Simulation summary

Compound & Symmetry & System & Functional & Remark & Result & lab value \\
\hline
monoclinic Cu2MgIn2S5 & No. 8 & - & HSE06 & - & net magnetization 0.00 μB per atom & - \\
triclinic CsAuI4O12 & No. 2 & - & r2SCAN & - & computed minimum direct band gap 2.42 eV; computed fundamental gap including spin–orbit effects 2.38 eV & CsAuI4O12 (C2): band gap = 2.6 eV \\
trigonal HgBe2S2Te & No. 156 & - & PBEsol & - & ΔEf -0.47 eV atom⁻¹ & - \\
monoclinic Li9BaZn3 & No. 12 & - & r2SCAN, with independent particles & - & film extinction coefficient at 365 nm 2.04; index of refraction of the film at 365 nm 0.96 & - \\
1L-BiTeCl/1L-GeS & - & - & r2SCAN+rVV10 & unreliable, as it has next to no gap & binding energy per unit area 12.2 meV/Å^2; vdW gap width 3.24 Å; interface dipole (ID) 0.00843 eV & - \\
trigonal NiCo2Te6 & No. 162 & - & r2SCAN+rVV10 & - & reflectance at a wavelength of 450 nm 55 %; reflectance at a wavelength of 550 nm 55 %; reflectance at a wavelength of 633 nm 54 %; reflectance at a wavelength of 650 nm 54 % & - \\
Cu2ZnGeSe4(001) covered by Cs2S3(010) & - & - & r2SCAN+rVV10 & - & separation work 0.50 J m⁻²; shortest interfacial contact distance 2.21 Å; dipole-induced potential shift at the interface -1.82 eV & - \\
rhombohedral ordered K0.2Na0.8Br & No. 166 & - & r2SCAN & without LO-TO splitting & top zone-centre optical mode 198 cm-1 & - \\
BaCu2Al2 & I4/mmm & - & r2SCAN & - & average QTAIM atomic volume of Ba 27.3 Å³; average QTAIM atomic volume of Cu 27.6 Å³; average QTAIM atomic volume of Al 12.7 Å³ & - \\
BaAg2GeTe3S & P1 & - & HSE06 with spin–orbit coupling & - & relaxation-time-normalized conductivity at room temperature (undoped, third-highest principal value) 2.8e-06 ×10¹⁸ per Ω m s; relaxation-time-normalized conductivity at 600 K (undoped, third-highest principal value) 0.0041 ×10¹⁸ per Ω m s; relaxation-time-normalized conductivity at 900 K (undoped, third-highest principal value) 0.058 ×10¹⁸ per Ω m s & - \\
hexagonal La2RhCuGe2 & No. 187 & - & r2SCAN & - & lightness in the CIE L*a*b* color space 70; a* value 9; b* coordinate in CIELAB colour space -4; metric chroma C*ab 10 & - \\
monoclinic C20H12CuN2O4 & No. 15 & - & r2SCAN+rVV10 & - & stiffness coefficient c11 58.2 GPa; stiffness coefficient c12 44.5 GPa; stiffness coefficient c13 9.4 GPa; stiffness coefficient c22 37.1 GPa; stiffness coefficient c23 11.4 GPa; stiffness coefficient c33 28.6 GPa & - \\
triclinic Ag10Si3S11 & No. 2 & H at an interstitial site, optimal growth conditions for forming the defect & r2SCAN with HSE06 band edges & - & energy of formation for net charge +1 with the electron chemical potential at the VBM 0.44 eV; energy of formation for net charge -1 with the electron chemical potential at the VBM 2.90 eV & - \\
tetragonal NiCuAl2 & No. 123 & - & r2SCAN & - & a-axis length 2.902 Å; unit cell dimension c 5.821 Å; crystal density 5.966 g/cm³; mean nearest-neighbour (NN) spacing 2.498 Å; distance from aluminum to the closest atom in its first coordination shell 2.479 Å; maximum distance from Al to its first-shell neighbors 3.039 Å & - \\
orthorhombic Si7C & No. 38 & +3.38% shear, axes [100] and [001] & Tersoff (force field) & - & lowest optical phonon frequency at Γ (imaginary shown as negative) 180.5 cm-1 & - \\
monoclinic SrCa4P8 & No. 12 & Si replacing P, most favourable growth environment for this defect, position 4i, (x, y, z) = (0.45, 0, 0.34) & r2SCAN with HSE06 band edges & further charges may be stable & energy of formation for net charge +1 with the electron chemical potential at the VBM 0.71 eV; energy of formation for net charge -1 with the electron chemical potential at the VBM 0.94 eV & - \\
orthorhombic FePd5Au6 & No. 71 & - & r2SCAN & - & volume 16.0 Å³/atom & - \\
cubic ScAgAuIn & No. 216 & - & r2SCAN & - & density of states at the Fermi energy 0.37 per eV per atom & - \\
SrIn2Al2 & I4/mmm & - & r2SCAN & - & nearest-neighbour In–Al distance 2.79 Å; nearest-neighbour Sr–In distance 3.56 Å & - \\
trigonal FePdSbO6 & No. 163 & at a temperature of 300 K & r2SCAN+U & - & lattice thermal conductivity along the a axis 14 W m-1 K-1; κL,b 14 W m-1 K-1; c-axis lattice thermal conductivity 10 W m-1 K-1 & - \\
tetragonal Sc4ZrNi & No. 123 & - & r2SCAN & - & reflectance at a wavelength of 450 nm 44 %; reflectance at a wavelength of 550 nm 46 %; reflectance at a wavelength of 633 nm 53 %; reflectance at a wavelength of 650 nm 55 % & - \\
orthorhombic ScVPt2Sn2 & No. 31 & (011) facet, outermost layer Sc, subsurface Pt, from the bulk band edges & HSE06 & - & valence band maximum below the vacuum level 3.43 eV & - \\
LaSeCl & Pnma & (100) surface, ending in Se over Cl, from the bulk band edges & r2SCAN+rVV10 & - & conduction band minimum below the vacuum level 5.05 eV & - \\
Sc3In & Pm-3m & - & r2SCAN & - & average QTAIM atomic volume of Sc 16.6 Å³; average QTAIM atomic volume of In 40.4 Å³ & - \\
C10H5FN2 & P-1 & - & r2SCAN+rVV10 & - & E_above_hull 397 meV/atom; cohesive energy (E_coh) 5.47 eV atom⁻¹; crystal density 1.46 g/cm³ & - \\
tetragonal Co2AgAl & No. 123 & - & r2SCAN & doubtful: it relaxed to a cell whose proportions differ from the given one's by over 8% & net magnetization 0.81 μB per atom & - \\
orthorhombic Ti2Se & No. 58 & - & r2SCAN & - & volume 16.2 Å³/atom & volume = 16.46 Å³/atom (diffraction) \\
cubic TiTaNbIr & No. 216 & - & HSE06 & without LO-TO splitting & top zone-centre optical mode 257 cm-1 & - \\
orthorhombic NdPtGa & No. 62 & - & r2SCAN & - & stiffness coefficient c11 136 GPa; stiffness coefficient c12 79.2 GPa; stiffness coefficient c13 83.7 GPa; stiffness coefficient c22 173 GPa; stiffness coefficient c23 108 GPa; stiffness coefficient c33 153 GPa & - \\
TiNbSnC & P-3m1 & - & SCAN+rVV10 & - & volume 15.2 Å³/atom & - \\
NbAs(001) covered by Sn(100) & - & - & r2SCAN+rVV10 & - & shortest interfacial contact distance 2.78 Å & - \\
triclinic Mg2MnSbO6 & No. 1 & - & r2SCAN+U and HSE06 & - & highest longitudinal-optic (LO) polar mode frequency 771 cm-1 & - \\